First-principles data

Compound & Symmetry & System & Method & Remark & Result & measured \\
\hline
Ba2NpSnS6 & P21/c & - & r2SCAN+rVV10 shifted to the HSE06 gap & - & calculated offset of the absorption onset above the band gap 0.28 eV; photon energy hν at the 10 per micron onset of direct absorption 2.26 eV; direct-transition absorption coefficient α(589 nm) 0.68 per μm; ideal solar conversion efficiency of a 0.5 micron thick PV cell without phonon-assisted absorption 17.8 % & - \\
B$_3$S$_3$Br$_3$ & P2$_1$/c & - & r2SCAN+rVV10 & - & distance to the convex hull 0.0 meV atom⁻¹; E$_{coh}$ 4.17 eV/atom; D$_{calc}$ 2.76 g/cm³ & - \\
Cs$_5$CuP$_2$ & P6$_3$/mmc & - & r2SCAN+rVV10 & - & m$_e$* 0.40 m_0 & - \\
CuMnTeO6 & Pc & temperature: 300 & HSE06 & - & 4-phonon scattering normalised by total scattering for heat-transporting modes at 300 K (phonon Boltzmann equation, HSE06 hybrid DFT) 3.7 %; phonon mean-free-path at a normalised accumulated thermal conductivity of 0.5 at 300 K (Peierls–Boltzmann equation, HSE06) 64.3 nm & - \\
Fe4Ir2InSi & P-4m2 & - & r2SCAN & - & principal component of the electric field gradient at the indium site -0.61 ×10²¹ V/m²; electric field gradient asymmetry η at the indium nucleus 0.00; In NQCC (absolute value) 11.5 MHz; highest zero-field quadrupole resonance frequency of the In nuclei 1.91 MHz; electric field gradient asymmetry η at the silicon nucleus 0.00 & - \\
LuScNb2O8 & I-4m2 & - & HSE06 & without LO-TO splitting & highest optical phonon frequency at Γ 954 cm⁻¹ & - \\
Pa$_2$PI$_2$ & P$\bar{3}$m1 & - & r2SCAN+rVV10 & - & ε$_1$ at 633 nm 4.2; Im(ε) at 633 nm 6.0 & - \\
Ca$_3$Ge$_2$P$_4$ & P2$_1$/c & hole carriers & HSE06 + spin-orbit coupling & - & maximum power factor per unit relaxation time (PF/τ) at 300 K 3.3 ×10¹⁰ W/(m K² s); maximum power factor per unit relaxation time (PF/τ) at 600 K 8.5 ×10¹⁰ W/(m K² s); maximum power factor per unit relaxation time (PF/τ) at 900 K 14 ×10¹⁰ W/(m K² s) & - \\
Fe$_3$TiSb$_2$(PO$_4$)$_6$ & P1 & - & r2SCAN+U & - & V/N 13 Å³/atom & - \\
U$_2$CoC$_2$H & Immm & - & r2SCAN & - & principal component of the electric field gradient at the hydrogen site 0.18 ×10²¹ V/m²; electric field gradient asymmetry η at the hydrogen nucleus 0.01; H NQCC (absolute value) 0.013 MHz; highest zero-field quadrupole resonance frequency of the H nuclei 0.010 MHz & - \\
Ba2Pd3ZnGe4 & P-4m2 & - & r2SCAN & - & spectral extent of optical hyperbolicity 0.00 eV; average interband dielectric loss factor ε″ over the 800–2500 nm band 32 & - \\
Sr$_2$Rh$_5$Bi$_4$ & Fmmm & - & r2SCAN & - & interband ε$_2$ at 3 eV 9.1; interband ε$_2$ at 5 eV 7.5 & - \\
Pb$_6$B$_{10}$O$_{21}$ & P$\bar{1}$ & point defect Bi$_{\mathrm{Pb}}$, site 2i at 0.24 0.26 0.06, in the growth that favours it most & r2SCAN with HSE06 band edges & further charges may be stable & formation energy (charge +1, Fermi level at VBM) -1.91 eV; formation energy (charge 0, Fermi level at VBM) 1.18 eV; formation energy (charge -1, Fermi level at VBM) 4.86 eV & - \\
hexagonal iron germanide & P6/mmm & +3% biaxial strain in the (10-10) plane & HSE06 & without LO-TO splitting & highest optical phonon frequency at Γ 305 cm⁻¹ & unstrained FeGe (cubic B20, P213): highest zone-centre phonon = 290 cm⁻¹ (single crystal, far-infrared reflectivity) \\
Sr$_2$LaNb$_4$SbO$_8$ & P2$_1$/m & - & r2SCAN & - & calculated energy gap 0.2 eV & - \\
LaZrF$_7$ & P2$_1$ & - & r2SCAN & - & elastic constant C$_{44}$ 17.1 GPa; elastic constant C$_{55}$ 16.9 GPa; elastic constant C$_{66}$ 61.2 GPa; elastic constant C$_{15}$ 4.4 GPa; elastic constant C$_{25}$ 7.5 GPa; elastic constant C$_{35}$ -6.8 GPa & - \\
MgHBr & Pbca & - & r2SCAN + spin-orbit coupling & - & valence-band spin splitting 0.00 meV; α (VB spin splitting) 0.00 eV Å; spin-splitting energy ΔE (CB) 0.00 meV; linear spin-splitting coefficient of the conduction band 0.00 eV Å & - \\
Be & P63/mmc & - & SCAN & the same as without the splitting, since it has no polar mode & maximum phonon frequency at Γ with the non-analytical term correction 692 cm⁻¹ & - \\
SrRh$_5$P$_3$ & Cmcm & - & r2SCAN & - & Fermi-level DOS projected onto Sr 4d orbitals (per eV per Sr atom) 0.12; Fermi-level DOS projected onto Rh 4d orbitals (per eV per Rh atom) 0.39; Fermi-level DOS projected onto P 3p orbitals (per eV per P atom) 0.18 & - \\
Y$_2$AgBi$_4$ & P$\bar{4}$m2 & - & r2SCAN+rVV10 & - & N(E$_F$) including spin-orbit coupling 0.42 per eV per atom & - \\
Sr$_2$EuSbO$_6$ & P2$_1$/c & - & r2SCAN & - & B$_0$ 138 GPa & - \\
Ti$_4$Ga$_3$ & P6/mmm & - & PBEsol & - & formation energy -0.5 eV/atom & - \\
RbSm$_2$CuS$_4$ & Cmcm & - & r2SCAN & - & hole effective mass along a 0.69 m_0; hole effective mass along c 2.2 m_0; effective mass of holes in the b direction 6.6 m_0 & - \\
Pr(NH2SO3)3·2H2O & P-1 & - & r2SCAN+rVV10 & - & elastic constant C$_{44}$ 16.4 GPa; elastic constant C$_{55}$ 20.9 GPa; elastic constant C$_{66}$ 10.9 GPa; elastic constant C$_{14}$ -5.6 GPa; elastic constant C$_{15}$ 3.8 GPa; elastic constant C$_{16}$ -2.5 GPa & - \\
Pt$_5$Cd & Cmmm & - & r2SCAN+rVV10 & - & V/N 16 Å³/atom & - \\
CaRuO$_4$ & I4$_1$/a & -0.5% biaxial strain in the (001) plane & vdW-DF-cx & - & calculated energy gap 0.0 eV & - \\
ScMo$_4$ & I4/m & - & r2SCAN & - & B$_0$ 197 GPa & - \\
R-12 & Fdd2 & at 6 GPa & MACE-MPA-0+D3(BJ) (machine-learned potential) & doubtful: it relaxed to a cell whose proportions differ from the given one's by over 8% & lowest optical-branch frequency at the BZ center (negative for an imaginary mode) 32.79 cm⁻¹ & - \\
GeSi2As3 & C2/m & electrons & HSE06 + spin-orbit coupling & - & maximum power factor per unit relaxation time (PF/τ) at 300 K 9.3 ×10¹⁰ W/(m K² s); maximum power factor per unit relaxation time (PF/τ) at 600 K 25 ×10¹⁰ W/(m K² s); maximum power factor per unit relaxation time (PF/τ) at 900 K 49 ×10¹⁰ W/(m K² s) & - \\
FeSi-type PtAl & - & - & r2SCAN & without LO-TO splitting & highest optical phonon frequency at Γ 341 cm⁻¹ & - \\
Mg$_2$ZnSSe$_2$(100) & Cmc2$_1$ & 6.2 Å film & HSE06 & - & E$_{vac}$ − E$_{CBM}$ 2.9 eV & - \\
Na$_2$CaPbBr$_6$ & R3 & - & LC-ωPBE+SOC & - & calculated E$_g$ (direct) 8.814 eV; Voigt–Reuss–Hill shear modulus 8.22 GPa; aggregate Young's modulus Y (VRH) 21.85 GPa; elastic stiffness constant C$_{11}$ 30.90 GPa; elastic stiffness constant C$_{12}$ 16.34 GPa; elastic stiffness constant C$_{13}$ 16.87 GPa & - \\